the aluminum arsenide AlAs (2 GPa) was studied in DFT-PBEsol, where its mean atomic volume equals 22 Å^3/atom. As measured, AlAs (F-43m) at ambient pressure has a volume of 22.67 Å³/atom (diffraction).

the plutonium palladium boride PuPdB2 in Pnma, orthorhombic was studied in DFT-PBE, where its mean atomic volume equals 13 Å^3/atom.

hcp Y in P63/mmc, hexagonal was studied in DFT (LDA), where its mean atomic volume equals 30 Å^3/atom. In experiments on it, the volume is 33.01 Å³/atom (diffraction).

Within GFN1-xTB (tight binding), In3P2As in I-4m2, tetragonal is found to have a mean atomic volume of 27 Å^3/atom.

Within DFT-r2SCAN, β-La is found to have a mean atomic volume of 37 Å^3/atom. As measured, it has a volume of 37.03 Å³/atom (diffraction).

intermetallic Th3In2 in P4/mbm, tetragonal was studied in DFT-r2SCAN, where its mean atomic volume equals 31 Å^3/atom.

Within DFT-PBE, the cadmium tin magnesium oxide Cd2SnMgO4 in Pmm2, orthorhombic (+1.6% (001) biaxial strain) is found to have a mean atomic volume of 16 Å^3/atom.

TlCuSb2Se4 in R3m was studied in DFT-r2SCAN, where its mean atomic volume equals 26 Å^3/atom.

intermetallic HfCd3 in I4/mmm, tetragonal was studied in PET-OMat-S (machine-learned potential), where its mean atomic volume equals 21 Å^3/atom.

the iron niobium oxide FeNb2O6 in P42/mnm, tetragonal was studied in r2SCAN+U, where its mean atomic volume equals 12 Å^3/atom. Measurements on FeNb2O6 (Pbcn) find a volume of 11.43 Å³/atom (diffraction).

Within DFT-r2SCAN, the barium uranium oxide Ba3UO6 in R-3, rhombohedral is found to have a mean atomic volume of 20 Å^3/atom.

Within r2SCAN+rVV10, WPo3O9 in R-3, rhombohedral is found to have a mean atomic volume of 14 Å^3/atom.

Tl3SrInTe3 in Fmm2 was studied in r2SCAN+rVV10, where its mean atomic volume equals 33 Å^3/atom.

Within PET-OMat-S (machine-learned potential), the hafnium vanadium titanium nitride Hf2VTiN4 in I4/mmm, tetragonal (remark: not the ground state) is found to have a mean atomic volume of 11 Å^3/atom.

Nb2BC in P-3m1 was studied in DFT-r2SCAN, where its mean atomic volume equals 12 Å^3/atom.

intermetallic SrAu2Al2 in I4/mmm, tetragonal was studied in DFT-r2SCAN, where its mean atomic volume equals 21 Å^3/atom.